{"formula": "Ga₂Al₃N₅", "sg": "#44", "xc": "DFT (PBEsol)", "lowest optical-branch frequency at the BZ center (negative for an imaginary mode) [cm^-1]": 148.4, "relative permittivity εr (electronic contribution, averaged over directions)": 5.061, "average linear thermal expansion coefficient at room temperature [×10⁻⁶ K⁻¹]": 3.244, "Gruneisen gamma at room temperature": 0.766, "heat capacity at constant pressure (300 K) [J/(mol K)]": 163.3, "S at 298.15 K [J/(mol K)]": 130.2}
{"formula": "HfCu₂Au₈", "sg": "#12", "xc": "r2SCAN meta-GGA", "ΔE_hull [meV atom⁻¹]": 25, "crystal binding energy relative to isolated atoms [eV/atom]": 3.97, "total DOS at the Fermi energy [per eV per atom]": 0.24, "unrenormalised electronic heat capacity coefficient [mJ/(mol K²)]": 6.3, "D_calc [g/cm3]": 17.03, "energy of formation including the spin-orbit interaction [eV/atom]": -0.212}
{"formula": "Pd₂RhSn", "sg": "#119", "xc": "r2SCAN meta-GGA", "ΔE_hull [meV atom⁻¹]": 56, "crystal binding energy relative to isolated atoms [eV/atom]": 4.60, "total DOS at the Fermi energy [per eV per atom]": 0.39, "unrenormalised electronic heat capacity coefficient [mJ/(mol K²)]": 3.68, "D_calc [g/cm3]": 11.45, "energy of formation including the spin-orbit interaction [eV/atom]": -0.369}
{"formula": "Y12Cu5Bi", "sg": "Immm", "xc": "r2SCAN meta-GGA", "ΔE_hull [meV atom⁻¹]": 21, "crystal binding energy relative to isolated atoms [eV/atom]": 4.20, "total DOS at the Fermi energy [per eV per atom]": 0.79, "unrenormalised electronic heat capacity coefficient [mJ/(mol K²)]": 33.7, "D_calc [g/cm3]": 5.59, "energy of formation including the spin-orbit interaction [eV/atom]": -0.238}
{"formula": "Ti₂NiAl₃ (101̄0)", "sg": "#194", "case": "4.4 Å film", "xc": "PBEsol+DMFT", "electronic specific-heat coefficient γ [mJ/(mol K²)]": 21.948}
{"formula": "Nd3TaO7", "sg": "C2221", "xc": "r2SCAN meta-GGA", "vib. entropy (50 K) [J/(mol K)]": 21, "vib. entropy (100 K) [J/(mol K)]": 70, "vib. entropy (200 K) [J/(mol K)]": 169, "vib. entropy (298 K) [J/(mol K)]": 251, "vib. entropy (600 K) [J/(mol K)]": 420, "vib. entropy (1000 K) [J/(mol K)]": 556}
{"formula": "CaLaNi₈B₂", "sg": "#191", "xc": "r2SCAN meta-GGA", "ΔE_hull [meV atom⁻¹]": 0.0, "crystal binding energy relative to isolated atoms [eV/atom]": 5.01, "total DOS at the Fermi energy [per eV per atom]": 0.30, "unrenormalised electronic heat capacity coefficient [mJ/(mol K²)]": 8.4, "D_calc [g/cm3]": 7.45}
{"formula": "Ca₅Sn₃F", "sg": "#140", "xc": "r2SCAN meta-GGA", "ΔE_hull [meV atom⁻¹]": 0.0, "crystal binding energy relative to isolated atoms [eV/atom]": 3.70, "total DOS at the Fermi energy [per eV per atom]": 0.58, "unrenormalised electronic heat capacity coefficient [mJ/(mol K²)]": 12.24, "D_calc [g/cm3]": 3.83, "energy of formation including the spin-orbit interaction [eV/atom]": -1.361}
{"formula": "HfTiZn2", "sg": "Fm-3m", "xc": "r2SCAN meta-GGA", "ΔE_hull [meV atom⁻¹]": 31, "crystal binding energy relative to isolated atoms [eV/atom]": 3.72, "total DOS at the Fermi energy [per eV per atom]": 0.22, "unrenormalised electronic heat capacity coefficient [mJ/(mol K²)]": 2.12, "D_calc [g/cm3]": 9.01, "energy of formation including the spin-orbit interaction [eV/atom]": -0.222}
{"formula": "Ti₅Al₃", "sg": "#140", "case": "on the lattice of Zr5Al3", "xc": "PBEsol+DMFT", "electronic specific-heat coefficient γ [mJ/(mol K²)]": 56.584}
{"formula": "Sc₂Ni₃Ge₅", "sg": "#36", "xc": "r2SCAN meta-GGA", "ΔE_hull [meV atom⁻¹]": 55, "crystal binding energy relative to isolated atoms [eV/atom]": 4.66, "total DOS at the Fermi energy [per eV per atom]": 0.34, "unrenormalised electronic heat capacity coefficient [mJ/(mol K²)]": 8.0, "D_calc [g/cm3]": 6.91}
{"formula": "orthorhombic gallium(III) selenide (Ga2Se3)", "xc": "r2SCAN+rVV10", "heat capacity Cv at 50 K [J/(mol K)]": 42.5, "heat capacity Cv at 100 K [J/(mol K)]": 80.5, "heat capacity Cv at 200 K [J/(mol K)]": 109.5, "heat capacity Cv at 298 K [J/(mol K)]": 117.5, "heat capacity Cv at 600 K [J/(mol K)]": 123.0, "heat capacity Cv at 1000 K [J/(mol K)]": 124.0, "lab value": "Ga2Se3 (cubic zinc blende with disordered cation vacancies, F-43m): heat capacity = 120.6 J/(mol K) (powder, 298 K, Tian-Calvet and relaxation calorimetry)"}
{"formula": "Mo₂Si₃C₅", "sg": "#160", "case": "+2% biaxial strain in the (0001) plane", "xc": "PBEsol+DMFT", "electronic specific-heat coefficient γ [mJ/(mol K²)]": 9.15}
{"formula": "DyNiP", "sg": "#194", "xc": "r2SCAN meta-GGA", "heat capacity Cv at 50 K [J/(mol K)]": 19.5, "heat capacity Cv at 100 K [J/(mol K)]": 43.2, "heat capacity Cv at 200 K [J/(mol K)]": 62.4, "heat capacity Cv at 298 K [J/(mol K)]": 68.7, "heat capacity Cv at 600 K [J/(mol K)]": 73.2, "heat capacity Cv at 1000 K [J/(mol K)]": 74.1}
{"formula": "Pb₂Cu₃O₂(NO₃)₂(SeO₃)₂", "sg": "#36", "xc": "r2SCAN+rVV10", "vib. entropy (50 K) [J/(mol K)]": 69, "vib. entropy (100 K) [J/(mol K)]": 191, "vib. entropy (200 K) [J/(mol K)]": 389, "vib. entropy (298 K) [J/(mol K)]": 540, "vib. entropy (600 K) [J/(mol K)]": 867, "vib. entropy (1000 K) [J/(mol K)]": 1138}
{"formula": "MgPd₆Ga", "sg": "#65", "xc": "r2SCAN meta-GGA", "ΔE_hull [meV atom⁻¹]": 29, "crystal binding energy relative to isolated atoms [eV/atom]": 4.11, "total DOS at the Fermi energy [per eV per atom]": 0.56, "unrenormalised electronic heat capacity coefficient [mJ/(mol K²)]": 10.64, "D_calc [g/cm3]": 10.16}
{"formula": "MgAg₆Zn₃", "sg": "#11", "xc": "r2SCAN meta-GGA", "ΔE_hull [meV atom⁻¹]": 18, "crystal binding energy relative to isolated atoms [eV/atom]": 2.40, "total DOS at the Fermi energy [per eV per atom]": 0.28, "unrenormalised electronic heat capacity coefficient [mJ/(mol K²)]": 6.5, "D_calc [g/cm3]": 8.81}
{"formula": "Co2NiSi", "sg": "Fm-3m", "xc": "r2SCAN meta-GGA", "ΔE_hull [meV atom⁻¹]": 72, "crystal binding energy relative to isolated atoms [eV/atom]": 4.94, "total DOS at the Fermi energy [per eV per atom]": 0.95, "unrenormalised electronic heat capacity coefficient [mJ/(mol K²)]": 9.00, "D_calc [g/cm3]": 8.01}
{"formula": "T-phase Mg₃Mn₂Al₁₈", "xc": "r2SCAN meta-GGA", "vib. entropy (50 K) [J/(mol K)]": 23, "vib. entropy (100 K) [J/(mol K)]": 129, "vib. entropy (200 K) [J/(mol K)]": 382, "vib. entropy (298 K) [J/(mol K)]": 575, "vib. entropy (600 K) [J/(mol K)]": 952, "vib. entropy (1000 K) [J/(mol K)]": 1240}
{"formula": "As4S4", "sg": "C2/c", "xc": "r2SCAN+rVV10", "heat capacity Cv at 50 K [J/(mol K)]": 57.6, "heat capacity Cv at 100 K [J/(mol K)]": 107.2, "heat capacity Cv at 200 K [J/(mol K)]": 160.8, "heat capacity Cv at 298 K [J/(mol K)]": 180.0, "heat capacity Cv at 600 K [J/(mol K)]": 194.4, "heat capacity Cv at 1000 K [J/(mol K)]": 197.6, "lab value": "heat capacity = 47 J/(mol K) for AsS (β, 298.15 K)"}
{"formula": "ZrNbN2", "sg": "C2/m", "xc": "PBEsol+DMFT", "electronic specific-heat coefficient γ [mJ/(mol K²)]": 4.628}
{"formula": "Ir2RhAl8", "case": "(001) film, about 11 Å thick (on the ordered crystal's own axes), with Ti for the outermost Al", "xc": "PBEsol+DMFT", "electronic specific-heat coefficient γ [mJ/(mol K²)]": 38.32}
{"formula": "MgZr₃Ir₂NiGa₂", "sg": "#38", "xc": "PBEsol+DMFT", "electronic specific-heat coefficient γ [mJ/(mol K²)]": 14.418}
{"formula": "YCu₂GaAl", "sg": "#129", "xc": "r2SCAN meta-GGA", "ΔE_hull [meV atom⁻¹]": 13, "crystal binding energy relative to isolated atoms [eV/atom]": 4.16, "total DOS at the Fermi energy [per eV per atom]": 0.47, "unrenormalised electronic heat capacity coefficient [mJ/(mol K²)]": 5.50, "D_calc [g/cm3]": 6.14}